LiNO₃ in R-3c, No. 167
functional: DFT-PBEsol
bulk modulus: 44 GPa
measured: bulk modulus = 40 GPa

In4P3As in P-4m2
functional: PET-OMAD-S (machine-learned potential)
bulk modulus: 62 GPa

InScN₂ in P4/mmm, No. 123
functional: PET-OMAD-S (machine-learned potential)
bulk modulus: 182 GPa

Hg₃CdTe₄ in P-43m, No. 215
functional: PET-OMAD-S (machine-learned potential)
bulk modulus: 38 GPa

PtRhGe in Pnma, No. 62
functional: DFT (r2SCAN)
bulk modulus: 212 GPa

MgS in F-43m, No. 216
functional: DFT-PBEsol
bulk modulus: 58 GPa
measured: MgS (Fm-3m): bulk modulus = 78.9 GPa (powder, high-pressure equation of state)

arsenopyrite-type FeAsTe, without spin polarization
functional: DFT (r2SCAN)
bulk modulus: 118 GPa

Al₄Nb₄Si₂C₉ in P-3m1, No. 164
functional: DFT (r2SCAN)
bulk modulus: 232 GPa